Compound; Symmetry; System; Functional; Result; lab value
CrBa2O4; P2_1/c, No. 14; -; r2SCAN+U; mean atomic volume 17.0 A^3/atom; CrBa2O4 (Pna21): volume = 16.76 Å³/atom (diffraction)
In2Ti; I4_1/amd, No. 141; (112) surface; r²SCAN; surface energy σ 0.96 J m-2; -
NiRu3P8; P2/m; -; r²SCAN; "R(450 nm) 46 %; R(550 nm) 44 %; R(633 nm) 42 %; R(650 nm) 42 %"; -
Pu3CrTl2O12; C2/m, No. 12; -; r2SCAN+U; "Cr-site μ_spin magnitude (incl. SOC) 2.28 Bohr magnetons; O-site μ_spin magnitude (incl. SOC) 0.10 Bohr magnetons; total ms (with SOC) 7.81 μB per formula unit"; -
In4Sn; C2/m; -1.5% biaxial strain in the (001) plane; r²SCAN; "density of states within about 0.2 eV of the Fermi energy 0.432 states/eV per atom; half-trace of the in-plane stress tensor (compression negative) -0.835 GPa"; -
Zn3Hf2Sc; P4/mmm, No. 123; -; r²SCAN; DOS at EF 0.64 per eV per atom; -
CsICl3; I4/mmm, No. 139; -; HSE; computed VBM–CBM gap 2.37 eV; -
AuPd2ZnO6; Cmmm, No. 65; -; r²SCAN; ρλ along the worst axis 396 ×10⁻¹⁶ Ω m²; -